Calculated properties

formula; symmetry; system; functional; remark; valence band maximum below the vacuum level [eV]; measured
trigonal YCrTeO6(0001) surface; P-31c; top layer half a layer of Y, then 3 O, from the bulk band edges; r²SCAN+U; -; 7.0; -
monoclinic LiYSiO4(12-1) surface; P2_1/c; top layer Li, then O, O, 2 O, 2 O, O, O and LiY2Si2, from the bulk band edges; DFT-r2SCAN; -; 6.8; -
σ-Ni2P2O7(010) surface; P2_1/c; 9.8 Å film; DFT-PBEsol; not the ground state; 6.4; -
orthorhombic Cu9Al27BiAs17Se18(100) surface; Pmm2; -; DFT-r2SCAN; -; 4.8; -
tetragonal NaAg4F5(001) surface; I4/m; -; r²SCAN+rVV10; -; 5.9; -
cubic Bi2Ge2O7(211) surface; Fd-3m; -; DFT-r2SCAN; -; 5.9; -
wurtzite-stannite Cu2CdGeSe4(010) surface; -; 13.7 Å film; DFT (LDA); -; 5.1; -
monoclinic Sn3O4; P2_1/c; two-dimensional (2D) nanosheet, 1 layer; r²SCAN+rVV10; -; 5.6; -
trigonal ordered Mg0.125Zn0.875O(21-30) surface; P3m1; top layer MgZnO2, then Zn2O2, from the bulk band edges; DFT-r2SCAN; -; 6.0; -
VF4; P21/c; (100) surface, ending in F over F and V, from the bulk band edges; r²SCAN+U+rVV10; -; 9.0; -
orthorhombic SrAu2SnSe4(010) surface; I222; 7.9 Å film; DFT-HSE06; -; 6.1; -
monoclinic ordered CuGa0.5Al0.5SeS(001) surface; C2; top layer CuAlS2, then CuGaSe2, from the bulk band edges; DFT-HSE06; -; 6.0; -
monoclinic CsLiPbSe2(100) surface; C2/m; 7.6 Å film; DFT-HSE06; -; 4.6; -
anatase TiO2(101) surface; -; 7.0 Å film; HSE12s; -; 9.0; surface ionisation energy 8.07 eV ((101) face, photoelectron spectroscopy)
CuAuGa2O4; P-6m2; (11-20) surface, ending in CuAuGa2O4 over CuAuGa2O4, from the bulk band edges; DFT-HSE06; -; 5.1; -
C5H8O5Zn; P21/c; (100) surface, ending in H over H, from the bulk band edges; r²SCAN+rVV10; -; 6.2; -
orthorhombic ScGa2N3(110) surface; Cmc2_1; 9.7 Å film; DFT-PBEsol; -; 4.9; -
orthorhombic CuSnIrS4(101) surface; Imma; top layer Cu, then 2 S, from the bulk band edges; DFT-r2SCAN; -; 6.0; -
orthorhombic Tm(SeO3)Cl(010) surface; Pnma; top layer O, then TmSeOCl, from the bulk band edges; DFT-HSE06; 4f levels left out; 8.5; -
tetragonal MgGa2SnN4(101) surface; I-42m; top layer half a layer of Mg, then N, from the bulk band edges; DFT-HSE06; -; 6.0; -
cubic Lu3Al5O12(100) surface; Ia-3d; top layer half a layer of LuAl, then 2 O, from the bulk band edges; DFT-HSE06; -; 7.8; -
tetragonal LiSr4Si4N8F(110) surface; P4nc; top layer half a layer of N, then Si, from the bulk band edges; DFT-HSE06; -; 4.6; -
trigonal SrGaSiH(11-20) surface; P3m1; -; DFT-r2SCAN; -; 3.9; -
rhombohedral ordered Cd0.8Zn0.2S0.8Se0.2(11-20) surface; R3m; 4.1 Å film; DFT (LDA); -; 6.1; -
orthorhombic Be2ReO(OH)N2(010) surface; Pmn2_1; -; r²SCAN+rVV10; -; 3.6; -
2H-CuFeO2(11-20) surface; -; top layer CuFeO2, then CuFeO2, from the bulk band edges; r²SCAN+U; -; 4.8; -
tetragonal Zn2GeTe4(101) surface; I-42m; 10.6 Å film; WC; -; 5.0; -
tetragonal SnGe2(001) surface; I4_1/amd; 18.0 Å film, hydrogen-capped; DFT-HSE06; -; 4.6; -
rhombohedral Li2BaMg2Si2(10-11) surface; R-3m; -; r²SCAN+rVV10; -; 2.6; -
monoclinic Sr2NbN3(10-1) surface; C2/c; top layer SrNb, then N, from the bulk band edges; DFT-r2SCAN; -; 2.9; -
monoclinic TeSe2(100) surface; C2; top layer Se, then Te, from the bulk band edges; DFT-HSE06; -; 5.3; -
orthorhombic BaNb2O6(001) surface; C222_1; top layer Ba2O2, then 3 O, from the bulk band edges; DFT-HSE06; -; 5.8; -